Simulation summary

We ran optB88-vdW on Ni6NbGe6 [P6/mmm] and found that its density of states within about 0.4 eV of the Fermi level is 0.669 states/eV per atom.
We ran TASK on NbTaZr2Te8 [P-3m1] and found that its density of states within about 0.4 eV of the Fermi level is 0.405 states/eV per atom.
In the lab, NpCo2 (Fd-3m) shows an ordered moment of 0.5 μB (powder, for Np, 5 K, polarized neutron diffraction at 60 kOe). When NpCo2 [R-3m] is calculated with r2SCAN meta-GGA (remark: doubtful: the cells may be in different spin or electronic states, so their differences needn't come from the stated change), the density of states within about 0.4 eV of the Fermi level is 1.242 states/eV per atom, the spin polarisation near the Fermi level is -36.31 % and the largest spin moment on one atom is 3.917 μB.
We ran TM on a neutral V_Ca center in PtCaP [P-3m1] (supercell of 54 atoms) and found that its density of states within about 0.4 eV of the Fermi level is 0.478 states/eV per atom.
We ran r2SCAN+rVV10 on Ni4BaO8 [R-3m] (remark: doubtful: the average over energy may be far from the value at the Fermi level itself, and can even change the other way) and found that its density of states within about 0.4 eV of the Fermi level is 0.400 states/eV per atom and its spin polarisation near the Fermi level is 13.60 %.
When a neutral Hf_V center in VHf5C2N4 [P3m1] (supercell of 48 atoms) is calculated with DFT (PBEsol) (remark: doubtful: the cells may differ in a second way, such as a distortion that only some of them made, so their differences needn't come from the stated change), the density of states within about 0.4 eV of the Fermi level is 0.292 states/eV per atom.
When VNbS4 [C2/m] is calculated with EV93, the density of states within about 0.4 eV of the Fermi level is 0.349 states/eV per atom, the spin polarisation near the Fermi level is -51.37 % and the largest spin moment on one atom is 1.125 μB.
We ran r2SCAN+SOC on Sn substituting for Hf (15-fold site) in Hf3Se [Cmcm] (1 in 18) and found that its density of states within about 0.4 eV of the Fermi level is 0.603 states/eV per atom.